compound & method & volume of the unit cell \\
\hline
USb (NaCl type, Fm-3m, 8 atoms per cell) & experiment & 239.4 Å³, or 29.92 Å³ per atom \\
MgH14SO11 (P212121, Z = 4, diffraction) & experiment & 979.7 Å³, or 9.07 Å³ per atom \\
Th3Pd5 (P-62m, Z = 1, diffraction) & experiment & 172.6 Å³, or 21.57 Å³ per atom \\
GdVO4 (I41/amd, 24 atoms per cell, 298 K, powder XRD) & experiment & 329.9 Å³, or 13.74 Å³ per atom \\
GaTe (C2/m, Z = 12, diffraction) & experiment & 718.6 Å³, or 29.94 Å³ per atom \\
SrIr2 (MgCu2 type, Fd-3m, 24 atoms per cell) & experiment & 453.7 Å³, or 18.90 Å³ per atom \\
GdCu (Pm-3m, 2 atoms per cell) & experiment & 42.95 Å³, or 21.47 Å³ per atom \\
TiRh (CsCl type, Pm-3m, 2 atoms per cell, 1273 K, X-ray diffraction) & experiment & 30.55 Å³, or 15.27 Å³ per atom \\
SrCaC2O6 (Pmc21, Z = 2, diffraction) & experiment & 244.8 Å³, or 12.24 Å³ per atom \\
ZnO (wurtzite, P63mc, Z = 2) & experiment & 47.57 Å³, or 11.89 Å³ per atom \\
Cs2NaScF6 (cubic, perovskite-related, Fm-3m, 40 atoms per cell) & experiment & 693.9 Å³, or 17.35 Å³ per atom \\
K2TaCl6 (Fm-3m, 36 atoms per cell, 293 K, diffraction) & experiment & 998.1 Å³, or 27.72 Å³ per atom \\
LuTe (Fm-3m, Z = 4, diffraction) & experiment & 211.8 Å³, or 26.48 Å³ per atom \\
NaTl2RhF6 (Fm-3m, 40 atoms per cell, diffraction) & experiment & 619.8 Å³, or 15.49 Å³ per atom \\
ZnSe (F-43m, Z = 4) & experiment & 182.2 Å³, or 22.78 Å³ per atom \\
LaSiO3F (P-62c, Z = 6, diffraction) & experiment & 473.4 Å³, or 13.15 Å³ per atom \\
Zn2Mo3O8 (hexagonal, P63mc, 26 atoms per cell) & experiment & 286.4 Å³, or 11.01 Å³ per atom \\
H3C4BrN2 (P21/c, 40 atoms per cell, 193 K, diffraction) & experiment & 504.3 Å³, or 12.61 Å³ per atom \\
CeB2C (R-3m, hexagonal axes, Z = 9, diffraction) & experiment & 426.5 Å³, or 11.85 Å³ per atom \\
NbN (NaCl type, Fm-3m, Z = 4) & experiment & 84.72 Å³, or 10.59 Å³ per atom \\
TiFe2 (P63/mmc, 12 atoms per cell, diffraction) & experiment & 156 Å³, or 13.00 Å³ per atom \\
Al2Mo3C (P4132, 24 atoms per cell, polycrystal, X-ray Rietveld refinement) & experiment & 323.3 Å³, or 13.47 Å³ per atom \\
LiF (Fm-3m, 8 atoms per cell, single crystal, from 2d spacing of (200) planes) & experiment & 65.3 Å³, or 8.16 Å³ per atom \\
Ba2NaNpO6 (cubic ordered perovskite, Fm-3m, Z = 4) & experiment & 633.8 Å³, or 15.85 Å³ per atom \\